First-principles data

orthorhombic Lu2ZrO5 (Cmcm, no. 63) was studied in r2SCAN meta-GGA, where its energy of formation equals -3.79 eV/atom.

Within r2SCAN meta-GGA, monoclinic Ba2CrO5 (C2/m, no. 12) (remark: has imaginary modes) is found to have a most imaginary phonon frequency of -16 cm-1, a highest phonon frequency of 977 cm-1 and a highest longitudinal phonon frequency at gamma of 976 cm-1.

Within the RPA on formation and cohesion (on r2SCAN's orbitals), D023 HfAl3 (I4/mmm) is found to have a formation energy by the RPA of -0.40 eV per atom and a cohesive energy by the RPA of 4.41 eV per atom. In the lab, it shows a formation enthalpy of -148 kJ/mol (powder, 300 K, high-temperature direct drop calorimetry).

a NaCl (100)/Ba3P4 (010) junction was studied in r2SCAN+rVV10 with HSE06 band edges, where its valence offset (film less substrate) equals -4.02 eV and its conduction offset (film less substrate) equals 1.59 eV.

monoclinic YFe2O4 (C2/m, no. 12) was studied in r2SCAN+U, where its states at the Fermi level per eV per atom of its element (Y 4d) equals 0.002, its states at the Fermi level per eV per atom of its element (Fe 3d) equals 0.46 and its states at the Fermi level per eV per atom of its element (O 2p) equals 0.041.

monoclinic Ca3Ag2Sn4 (C2/m, no. 12) was studied in r2SCAN meta-GGA, where its shear modulus equals 23.8 GPa, its Young's modulus equals 61.6 GPa, its Poisson ratio equals 0.29, its density equals 5.65 g/cm³, its hydrostatic bulk modulus equals 49.3 GPa and its universal anisotropy index equals 1.2.

C2H9N11O8 (C2/c) was studied in rVV10, where its theoretical band gap equals 2.69 eV.

trigonal K3CdNp2O9 (P-3m1, no. 164) was studied in r2SCAN meta-GGA, where its states at Fermi level with spin-orbit coupling equals 0.74 per eV per atom.

Within r2SCAN with HSE06 band edges, nitrogen replacing oxygen in weberite-type Y3TaO7 (C222_1, no. 20) (4b (0 0.43 0.25), allowed μ_i giving the lowest defect E_form) is found to have a formation energy with Fermi level at valence band top (charge +3) of -0.78 eV, a formation energy with Fermi level at valence band top (charge +2) of -0.18 eV, a formation energy with Fermi level at valence band top (charge 0) of 2.27 eV and a formation energy with Fermi level at valence band top (charge -1) of 3.26 eV.

monoclinic ordered Mg0.5Cd0.5O (Cm, no. 8) was studied in r2SCAN meta-GGA, where its largest shear thickness coupling k2 equals 17.2 %, its largest clamped film e31f equals 1.00 C/m² and its largest harvesting figure equals 13.1 GPa.

Within r2SCAN with spin–orbit coupling, 3R-zirconium(II) chloride (R3m, no. 160) (remark: The undoped crystal's own electrons and holes change the coefficient by 10 μV/K or more up to 10¹⁸ per cm³ at 900 K, and the second set's often at heavier doping and lower temperature too. Those values hang on the gap, and on giving electrons and holes the same relaxation time. r2SCAN usually makes a gap too narrow. HSE06 gives these bands a gap of 1.36 eV) is found to have a undoped Seebeck coefficient (a, 600 K) of 321 μV/K, a undoped Seebeck coefficient (a, 900 K) of 234 μV/K, a undoped Seebeck coefficient (c, 600 K) of -1038 μV/K and a undoped Seebeck coefficient (c, 900 K) of -734 μV/K.

Within r2SCAN meta-GGA, cubic Ca2PdCu (Fm-3m, no. 225) is found to have an energy of formation of -0.34 eV/atom.

Within r2SCAN meta-GGA, La2PtZn7 (P-4m2) is found to have a unscreened plasma energy of free electrons of 4.29 eV, a least unscreened plasma energy over polarisations of 3.30 eV, a lowest plasmon of 12.54 eV, a plasmonic quality −ε1/ε2 at 633 nm of 0.67, a sunlight absorbed by an opaque piece of 33 % and a daylight through a 10 nm film of 29 %.

Within r2SCAN+rVV10, orthorhombic Al5Sb3Te3 (Pmm2, no. 25) (for T = 300 K) is found to have a median speed (heat carriers along the worst direction) of 1.2 km/s and a median lifetime (heat carriers along the worst direction) of 36 ps.

Within vdW-DF2, trigonal ordered WS1.5Te0.5 (P3m1, no. 156) (-2% uniaxial deformation along [11-20]) is found to have an energy relative to the unstrained cell of 4.478 meV/atom and a uniaxial stress, positive in tension of -3.325 GPa.

cubic PrV2Al20 (Fd-3m, no. 227) was studied in r2SCAN meta-GGA, where its unscreened plasma energy of free electrons equals 2.81 eV, its lowest plasmon equals 16.23 eV, its plasmonic quality −ε1/ε2 at 633 nm equals 0.52, its sunlight absorbed by an opaque piece equals 28 %, its daylight through a 10 nm film equals 15 % and its mean interband ε2 from 800 to 2500 nm equals 93.

Within optB88-vdW, hexagonal Fe6AlGe (P-6m2, no. 187) (ferromagnetic configuration) (remark: doubtful: it includes the strain energy of another functional's geometry) is found to have an energy of formation of -0.07 eV/atom.

CaCu5-type YCu5 (P6/mmm) was studied in r2SCAN meta-GGA, where its energy of formation equals -0.19 eV/atom.

Within r2SCAN+rVV10, monoclinic La6Sb5As (C2/m, no. 12) is found to have a states at the Fermi level per eV per atom of its element (La 5d) of 0.058, a states at the Fermi level per eV per atom of its element (La 4f) of 0.016, a states at the Fermi level per eV per atom of its element (Sb 5s) of 0.00, a states at the Fermi level per eV per atom of its element (Sb 5p) of 0.062, a states at the Fermi level per eV per atom of its element (As 4s) of 0.00 and a states at the Fermi level per eV per atom of its element (As 4p) of 0.036.

Within r2SCAN+rVV10 with HSE06 band edges, a Bi2O2Se (101)/PbTi3O7 (001) junction is found to have a valence offset (film less substrate) of 0.497 eV and a conduction offset (film less substrate) of -1.84 eV.

Within r2SCAN meta-GGA, orthorhombic La3PtO7 (Cmcm, no. 63) is found to have a log moment slope with log volume of -0.05 and a hydrostatic bulk modulus of 114 GPa.

Within DFT (PBEsol), Hg6SeSTe4 (C2) is found to have an energy of formation of -0.13 eV/atom.

amorphous La2O3-SiO2 (molar ratio 35.1:64.9) was studied in r2SCAN meta-GGA (remark: a learned potential made the glass), where its formation energy equals -3.383 eV/atom.

Within r2SCAN meta-GGA, monoclinic KSeO2Cl (P2_1/m, no. 11) is found to have a mean electron mass of 0.59 m_e.